First-principles data

## Ca₄SeO₃ (No. 221)
PBEsol results
ε_∞ (isotropic average): 4.615
orientationally averaged refractive index in the long-wavelength limit: 2.148
birefringence Δn (n_e − n_o): 0.000

## rock salt PbTe, +0.5% (001) biaxial strain
PBEsol results
remark: doubtful
ε_∞ (isotropic average): 29.82
orientationally averaged refractive index in the long-wavelength limit: 5.460
experiment: unstrained PbTe (Fm-3m): electronic permittivity 33 (300 K), refractive index 5.7 (infrared)

## Li₂TaSbO₆ (No. 148)
PBE results
ε_∞ (isotropic average): 4.652
orientationally averaged refractive index in the long-wavelength limit: 2.157
birefringence Δn (n_e − n_o): 0.083

## Na₄H₃F (No. 221)
PBEsol results
ε_∞ (isotropic average): 2.788
orientationally averaged refractive index in the long-wavelength limit: 1.670
birefringence Δn (n_e − n_o): 0.000

## Rb₄IF₃ (No. 221)
LDA results
ε_∞ (isotropic average): 2.360
orientationally averaged refractive index in the long-wavelength limit: 1.536
birefringence Δn (n_e − n_o): 0.000

## KSnP (No. 186)
PBEsol results
remark: doubtful
ε_∞ (isotropic average): 9.188
directionally averaged lattice thermal conductivity κ_L at 300 K: 3.935 W m-1 K-1
phonon thermal conductivity perpendicular to the c-axis at 300 K: 4.918 W m-1 K-1
c-axis lattice thermal conductivity at 300 K: 1.967 W m-1 K-1
κ_l,avg (300 K, no isotope scattering): 4.058 W m-1 K-1
orientationally averaged refractive index in the long-wavelength limit: 3.031

## HfO2 (P42/nmc)
PBE results
ε_∞ (isotropic average): 5.024
experiment: HfO2 (phase not stated): electronic permittivity 4 (from refractive index squared)

## B₃P₂N (No. 44)
PBEsol results
remark: doubtful
ε_∞ (isotropic average): 8.696
orientationally averaged refractive index in the long-wavelength limit: 2.949

## K4ZnP2 (R-3m), +4.5% biaxial strain in the (0001) plane
r2SCAN results
remark: doubtful
ε_∞ (isotropic average): 4.282

## HfTiO₄ (No. 113)
PBEsol results
ε_∞ (isotropic average): 6.153
orientationally averaged refractive index in the long-wavelength limit: 2.481
birefringence Δn (n_e − n_o): 0.141
experiment: HfTiO4 (orthorhombic, Pbcn): refractive index 2.2 (film, at 550 nm, annealed, XPS Hf:Ti 0.38:0.62)

## ZnGeN₂ (No. 166)
LDA results
remark: doubtful
ε_∞ (isotropic average): 8.366
orientationally averaged refractive index in the long-wavelength limit: 2.892
experiment: ZnGeN2 (alloy, P63mc): refractive index 2.35 (film, at 632.8 nm, rutile prism coupling)

## Ba4Se3O (Pm-3m)
PBEsol results
ε_∞ (isotropic average): 5.413
orientationally averaged refractive index in the long-wavelength limit: 2.326
birefringence Δn (n_e − n_o): 0.000

## HfNiGe (F-43m)
PBEsol results
remark: doubtful
ε_∞ (isotropic average): 19.66
orientationally averaged refractive index in the long-wavelength limit: 4.434

## Al₄SbAs₃ (No. 215)
LDA results
remark: doubtful
ε_∞ (isotropic average): 10.56
orientationally averaged refractive index in the long-wavelength limit: 3.250

## AlB2N2P (I-4m2)
PBEsol results
remark: doubtful
ε_∞ (isotropic average): 7.335
orientationally averaged refractive index in the long-wavelength limit: 2.708

## ScInN₂ (No. 156)
PBEsol results
remark: doubtful
ε_∞ (isotropic average): 7.321
directionally averaged lattice thermal conductivity κ_L at 300 K: 37.53 W m-1 K-1
phonon thermal conductivity perpendicular to the c-axis at 300 K: 45.41 W m-1 K-1
c-axis lattice thermal conductivity at 300 K: 21.76 W m-1 K-1
κ_l,avg (300 K, no isotope scattering): 37.62 W m-1 K-1
orientationally averaged refractive index in the long-wavelength limit: 2.706

## MgCdZnTe₃ (No. 156), +0.5% (0001) biaxial strain
PBE results
remark: doubtful
ε_∞ (isotropic average): 7.694
orientationally averaged refractive index in the long-wavelength limit: 2.774

## MgZnSe₂ (No. 166)
PW91 results
remark: doubtful
ε_∞ (isotropic average): 9.065
orientationally averaged refractive index in the long-wavelength limit: 3.011

## Rb₄ClF₃ (No. 221)
PBE results
ε_∞ (isotropic average): 2.096
orientationally averaged refractive index in the long-wavelength limit: 1.448
birefringence Δn (n_e − n_o): 0.000

## BaSr₃F₈ (No. 221)
PBEsol results
ε_∞ (isotropic average): 2.279
orientationally averaged refractive index in the long-wavelength limit: 1.510
birefringence Δn (n_e − n_o): 0.000

## TiSiO₄ (No. 14)
PBEsol results
ε_∞ (isotropic average): 5.932
orientationally averaged refractive index in the long-wavelength limit: 2.436

## Ba₂TiPbO₆ (No. 225)
PBEsol results
ε_∞ (isotropic average): 6.142

## Pb₂MgS₃ (No. 164)
PBEsol results
remark: doubtful
ε_∞ (isotropic average): 11.38
orientationally averaged refractive index in the long-wavelength limit: 3.373

## 3C-GaP, -3% (111) biaxial strain
PBE+D4 results
ε_∞ (isotropic average): 10.13
orientationally averaged refractive index in the long-wavelength limit: 3.183
experiment: unstrained GaP (F-43m): electronic permittivity 9.08, refractive index 3.2 (optical region)

## KLi3Br4 (Pm-3m)
PBE results
ε_∞ (isotropic average): 3.039
orientationally averaged refractive index in the long-wavelength limit: 1.743
birefringence Δn (n_e − n_o): 0.000

## AlIn2P2As (I-4m2)
PBEsol results
remark: doubtful
ε_∞ (isotropic average): 11.23
directionally averaged lattice thermal conductivity κ_L at 300 K: 18.38 W m-1 K-1
phonon thermal conductivity perpendicular to the c-axis at 300 K: 21.50 W m-1 K-1
κ_l,avg (300 K, no isotope scattering): 18.41 W m-1 K-1
orientationally averaged refractive index in the long-wavelength limit: 3.351

## Sc₂NbSbO₈ (No. 8)
r2SCAN+D3(BJ) results
ε_∞ (isotropic average): 3.993
orientationally averaged refractive index in the long-wavelength limit: 1.998

## TeSe5 (P1), -3% uniaxial strain along [001]
PBEsol results
remark: doubtful
ε_∞ (isotropic average): 29.63
orientationally averaged refractive index in the long-wavelength limit: 5.443

## B₄PN₃ (No. 215)
PBE results
ε_∞ (isotropic average): 6.109
orientationally averaged refractive index in the long-wavelength limit: 2.472
birefringence Δn (n_e − n_o): 0.000

## AlBP₂ (No. 156)
LDA results
remark: doubtful
ε_∞ (isotropic average): 10.05
orientationally averaged refractive index in the long-wavelength limit: 3.171

## GeTiO4 (P-421m)
PBEsol results
ε_∞ (isotropic average): 6.204
orientationally averaged refractive index in the long-wavelength limit: 2.491

## B2 RbCl, at the lattice parameters of CsCl
PBEsol results
ε_∞ (isotropic average): 2.565
orientationally averaged refractive index in the long-wavelength limit: 1.601
birefringence Δn (n_e − n_o): 0.000
experiment: unstrained RbCl (Fm-3m): refractive index 1.48 (wavelength region 1-8 um, derived from dielectric constant); unstrained RbCl (NaCl structure, Fm-3m): electronic permittivity 2.19 (square of refractive index)